formula; space group; case; measured; functional; result
AlSb; P42/mnm; -0.5% uniaxial strain along [110]; "AlSb (F-43m): thermal conductivity = 60 W/(m K) (298 K, undoped); unstrained AlSb (F-43m): thermal conductivity = 56 W/(m K) (300 K); unstrained AlSb (zincblende, F-43m): thermal conductivity = 0.56 W/(cm K), or 56 W/(m K) (polycrystal, 300 K, large grain)"; r2SCAN; "lowest zone-centre optic mode frequency (negative when imaginary) 20.20 cm⁻¹; lattice thermal conductivity at 300 K, averaged over x, y and z 19.43 W/(m·K); lattice thermal conductivity κ_⊥ (normal to c) at 300 K 16.79 W/(m·K); κ_ph ∥ c at 300 K 24.72 W/(m·K); average lattice thermal conductivity of the isotopically pure crystal at 300 K 19.81 W/(m·K)"
YNiHgGe2; I-4m2; on the lattice of YNiHgSi2; -; SevenNet-l3i5 (machine-learned potential); lowest zone-centre optic mode frequency (negative when imaginary) -40.51 cm⁻¹
orthorhombic Nb4Ru; Fmmm, orthorhombic; -; -; r2SCAN; lowest zone-centre optic mode frequency (negative when imaginary) 81.92 cm⁻¹
cubic NbRuBi; F-43m, cubic; -; -; HSE06; lowest zone-centre optic mode frequency (negative when imaginary) 167.0 cm⁻¹